r²SCAN+rVV10 run on Zr3W3Sb4Te10 in R3m finished: cell volume per atom = 24 Å³/atom
DFT (r2SCAN) run on ordered HgSe0.125S0.375Te0.5 in C2, monoclinic finished: cell volume per atom = 31 Å³/atom
DFT (PBEsol) run on ordered Ge0.5Si1.5C3 in Cm, monoclinic finished: cell volume per atom = 10 Å³/atom
DFT (r2SCAN) run on CuInSiS4 in I-4, tetragonal finished: cell volume per atom = 22 Å³/atom
DFT (r2SCAN) run on MgZr2N3 in Immm, orthorhombic finished: cell volume per atom = 12 Å³/atom
hybrid DFT (HSE06) run on calcium metaborate in Pbcn, orthorhombic finished: cell volume per atom = 11 Å³/atom [experimental value: volume = 10.98 Å³/atom (diffraction)]
r²SCAN+rVV10 run on germanium(II) fluoride in C2/c, monoclinic finished: cell volume per atom = 15 Å³/atom [experimental value: GeF2 (P212121): volume = 16.73 Å³/atom (diffraction)]
DFT (r2SCAN) run on Be4ZrN4 in P2/c, monoclinic finished: cell volume per atom = 9 Å³/atom
r²SCAN+U run on InCrO2 in R-3m, rhombohedral finished: cell volume per atom = 13 Å³/atom
AM05 run on In4As2PSb in I-4 finished: cell volume per atom = 29 Å³/atom
DFT (r2SCAN) run on LaIrAl in Pnma, orthorhombic finished: cell volume per atom = 21 Å³/atom
EAM (force field) run on Co2Cu5Al in R-3m, rhombohedral finished: cell volume per atom = 12 Å³/atom
DFT (r2SCAN) run on ordered Cd0.125Mg0.875S0.75Se0.25 in P3m1, trigonal, +1% biaxial strain in the (0001) plane finished: cell volume per atom = 24 Å³/atom
WC run on ordered YAl0.5Ga0.5O2S in I4mm, tetragonal finished: cell volume per atom = 15 Å³/atom
PET-OMat-S (machine-learned potential) run on SrSiP2 in I-42d, tetragonal finished: cell volume per atom = 23 Å³/atom
r²SCAN+D3(BJ) run on CuAgC4N6 in C2/m, monoclinic, 1 + 1 superlattice (remark: doubtful: two programs disagree under rev-vdW-DF2) finished: cell volume per atom = 13 Å³/atom
r²SCAN+rVV10 run on GdNi in Cmcm, orthorhombic finished: cell volume per atom = 20 Å³/atom [experimental value: volume = 20.62 Å³/atom (diffraction)]
hybrid DFT (HSE06) run on EuGe2-type barium silicide finished: cell volume per atom = 25 Å³/atom [experimental value: volume = 25.20 Å³/atom (diffraction)]
CHGNet 0.3.0 (machine-learned potential) run on mercuric tungstate in C2/c, monoclinic finished: cell volume per atom = 15 Å³/atom [experimental value: volume = 13.47 Å³/atom (295 K, diffraction)]
r²SCAN+rVV10 run on CuPSe2 in C2/c, monoclinic finished: cell volume per atom = 22 Å³/atom
DFT (r2SCAN) run on CrFeIr2 in Pmm2 finished: cell volume per atom = 13 Å³/atom
vdW-DF2 run on MgBe2P2 in P-3m1, trigonal finished: cell volume per atom = 15 Å³/atom
r²SCAN+rVV10 run on Dy4Sb3 in I-43d, cubic finished: cell volume per atom = 27 Å³/atom
r²SCAN+rVV10 run on RhCu2 in I4/mmm, tetragonal finished: cell volume per atom = 12 Å³/atom
r²SCAN+rVV10 run on Zr2RhNiCu2Al2 in P-4m2, tetragonal finished: cell volume per atom = 15 Å³/atom
r²SCAN+U run on magnesium wolframate in C2/m, monoclinic finished: cell volume per atom = 13 Å³/atom [experimental value: MgWO4 (P2/c): volume = 10.98 Å³/atom (diffraction)]
DFT (r2SCAN) run on Sr2MgOsO6 in I4/m finished: cell volume per atom = 12 Å³/atom
DFT (r2SCAN) run on MnCu5 in Cmmm, orthorhombic finished: cell volume per atom = 12 Å³/atom
DFT (r2SCAN) run on CaLa2Cu in P4mm, tetragonal finished: cell volume per atom = 31 Å³/atom
DFT (PBEsol) run on ordered Ga0.5Al0.5P0.25Sb0.75 in Cm, monoclinic finished: cell volume per atom = 27 Å³/atom
rev-vdW-DF2 run on Ge2S3H2 in R-3 finished: cell volume per atom = 21 Å³/atom
r²SCAN+rVV10 run on ordered ZnTe0.8Se0.2 in Imm2, orthorhombic finished: cell volume per atom = 27 Å³/atom